β-VLi3O4, (001) in-plane biaxial strain of +1.5% by GLLB-SC -> calculated minimum direct band gap 5.990 eV; vs expt.: unstrained VLi3O4 (Pmn21): optical gap = 3.87 eV (single crystal, UV-visible transmission edge)
cubic Mg2Si by GW (G0W0@LDA) -> calculated minimum direct band gap 2.314 eV; vs expt.: smallest direct gap = 2.17 eV (roughly, at 77 K, by reflectivity)
3C-SiC, +2.4% [110] uniaxial strain, lateral dimensions fixed by WC -> calculated minimum direct band gap 4.229 eV; vs expt.: unstrained SiC (cubic, F-43m): smallest direct gap = 6.0 eV (300 K)
berndtite (SnS2) in P-3m1, (0001) in-plane biaxial strain of +2% by HSEsol -> calculated minimum direct band gap 2.020 eV; vs expt.: unstrained SnS2 (P-3m1): smallest direct gap = 2.88 eV (optical measurement)
ScGaN2 in P-4m2 by DFT (PBEsol) -> calculated minimum direct band gap 2.774 eV
BeZnS2 in P-4m2, -1.2% uniaxial strain along [100] by HSEsol -> calculated minimum direct band gap 4.024 eV
CsAsF6 in R-3 by HSE06@PBE -> calculated minimum direct band gap 8.284 eV
Ga7As6Sb in I-4m2, (001) in-plane biaxial strain of +1.6% by DFT (PBEsol) (remark: doubtful: the gap is so narrow that the bands may be crossed or inverted) -> calculated minimum direct band gap 0.041 eV
(100) ordered Ge0.5Si0.5O2 surface in P-42_1m, d_slab = 4.4 Å by DFT (PBE) -> calculated minimum direct band gap 3.723 eV
half-Heusler BiPdY in F-43m by DFT (PBEsol) (remark: doubtful: the gap is so narrow that the bands may be crossed or inverted) -> calculated minimum direct band gap 0.125 eV; vs expt.: band gap = 0.1 eV (4.6 K, scanning tunnelling spectroscopy)
ScAlN2 in R-3m by DFT (PBE) -> calculated minimum direct band gap 2.571 eV
InScYN3 in P3m1 by WC -> calculated minimum direct band gap 1.989 eV
A-type Lu2O3 in P-3m1, (0001) surface, 17.3 Å film by r2SCAN meta-GGA -> calculated minimum direct band gap 4.591 eV; vs expt.: bulk Lu2O3 (cubic, Ia-3): band gap = 5.8 eV
rock-salt RbBr by GW (G0W0@PBE) -> calculated minimum direct band gap 7.004 eV; vs expt.: band gap = 7.2 eV
wurtzite BN, (11-20) in-plane biaxial strain of +0.8% by GLLB-SC -> calculated minimum direct band gap 10.79 eV; vs expt.: BN (hexagonal (h-BN), P63/mmc): smallest direct gap = 6.45 eV (film, doped, 300 K, photocurrent excitation spectroscopy)
BiSnSbTe4, two-dimensional (2D) nanosheet, 2L, parallel, top-layer Te over bottom-layer Sb by HSE06@PBE -> calculated minimum direct band gap 0.783 eV
(11-20) 4H-ZnS surface in P6_3mc, d_slab = 9.6 Å by HSE06@PBE -> calculated minimum direct band gap 3.595 eV; vs expt.: bulk ZnS (4H, P63mc): band gap = 3.85 eV
SnCaO2 in P4mm by HSE06@PBE -> calculated minimum direct band gap 2.446 eV
YInNAs in P3m1 by DFT (PBEsol) -> calculated minimum direct band gap 0.750 eV
fluorite CaF2, at 4 GPa by HSE06 hybrid DFT -> calculated minimum direct band gap 10.04 eV; vs expt.: CaF2 (fluorite, Fm-3m) at ambient pressure: smallest direct gap = 11.7 eV (single crystal, Γ15-Γ1 interband transition, above exciton peak, reflection spectra)
rock-salt LiCl in Fm-3m, at 5 GPa by GW (G0W0@PBE) -> calculated minimum direct band gap 9.755 eV; vs expt.: LiCl (Fm-3m) at ambient pressure: band gap = 9.5 eV (approximate, exciton absorption not clearly separated, optical absorption)
MgO in Fm-3m, at 9 GPa by GW (G0W0@PBE) -> calculated minimum direct band gap 7.798 eV; vs expt.: MgO (rocksalt, Fm-3m) at ambient pressure: band gap = 7.5 eV (direct)
InGa2P3 in P3m1 by r2SCAN meta-GGA -> calculated minimum direct band gap 1.379 eV
wurtzite AlN in P6_3mc, at 15 GPa by PW91 -> calculated minimum direct band gap 4.762 eV; vs expt.: AlN (hexagonal, P63mc) at ambient pressure: band gap = 6.0 eV
In2PCl in P-6m2 by DFT (PBE) -> calculated minimum direct band gap 0.643 eV
PbCdNa2O4 in I-4m2, at 3 GPa by DFT (PBEsol) -> calculated minimum direct band gap 1.350 eV
B4N3P in P-43m by r2SCAN meta-GGA -> calculated minimum direct band gap 2.112 eV
ScLiAg2Cl6 in Fm-3m, at 6 GPa by HSE06 hybrid DFT -> calculated minimum direct band gap 3.157 eV
NbTl3S2Se2 in Fmm2, (001) in-plane biaxial strain of -3.6% by DFT-LDA -> calculated minimum direct band gap 1.275 eV
MgKP in P4/nmm by GW (G0W0@LDA) -> calculated minimum direct band gap 2.430 eV
ordered Ge0.25Si0.75O2 in P2/m, uniaxially strained by -2.4% along [100] by HSE06@PBE -> calculated minimum direct band gap 6.049 eV
CuAu-ordered Ga0.5Al0.5As in P-4m2, uniaxially strained by +0.8% along [001] by DFT (PBE) -> calculated minimum direct band gap 1.030 eV